Calculated properties

formula  space group  system  method  remark  result  measured
Zr₄CO  P2/m, no. 10  -  PBEsol  -  elastic Debye temperature 363.2 K  -
RbLiAg₂Cl₄  I222, no. 23  -  r2SCAN+SOC  -  valence spin splitting 0.00 meV; valence spin splitting coefficient α 0.08 eV Å; conduction spin splitting 0.00 meV  -
Zr3Cu4Si4  Immm  -  r2SCAN  -  share of the positive part of the expansion at 300 K that modes with a negative Grüneisen parameter cancel, by r2SCAN 0.00 %; mean linear thermal expansion at 300 K in the full quasi-harmonic approximation by r2SCAN 10.6 10⁻⁶/K; mismatch between 21 × 10⁻⁶/K and the mean linear thermal expansion at 300 K by r2SCAN 10.9 10⁻⁶/K  -
YRuGa  P-6m2  -  PET-OMAD-S (machine-learned potential)  -  volume 19.0 Å³/atom  -
IrAu4Zn5  P4/mmm  -  r2SCAN  -  unscreened plasma energy of free electrons 7.15 eV; least unscreened plasma energy over polarisations 6.59 eV; plasmonic quality −ε1/ε2 at 633 nm 1.4; sunlight absorbed by an opaque piece 24 %; daylight through a 10 nm film 31 %; width of hyperbolic range 0.00 eV  -
Ce₂CmN₃  Immm, no. 71  -  r2SCAN  -  mean Bader basin volume (Ce) 17.9 Å³; mean Bader basin volume (Cm) 18.2 Å³; mean Bader basin volume (N) 14.5 Å³  -
C₁₀H₁₄O₄  C2, no. 5  -  r2SCAN+rVV10  -  energy above hull 200 meV/atom; cohesive energy 4.65 eV/atom; density 1.51 g/cm³  -
BiInF4  C2/c  on the lattice of LuInF4  PET-MAD-S 1.6 (machine-learned potential)  without LO-TO splitting  highest zone-center phonon 478 cm-1  -
Fm-3m Cu(111) on Cc Cu2SnS3(010)  -  -  r2SCAN+rVV10  -  shortest distance across 2.31 Å; interface dipole 0.0126 eV  -
CeThS₄  P4/mmm, no. 123  -  r2SCAN  -  elastic constant (C11) 123 GPa; elastic constant (C12) 87.2 GPa; elastic constant (C13) 51.5 GPa; elastic constant (C33) 159 GPa; elastic constant (C44) 17.1 GPa; elastic constant (C66) 53.8 GPa  -
GaAl₃N₄  P-43m, no. 215  Mg replacing Ga  r2SCAN with HSE06 band edges  further charges may be stable  transition level above valence band (0/-1) 1.13 eV; transition level below conduction band (0/-1) 3.50 eV  -
Na₃As  P6/mmm, no. 191  -  r2SCAN+rVV10  -  volume 32.4 Å³/atom  Na3As (P63/mmc): volume = 25.17 Å³/atom (diffraction)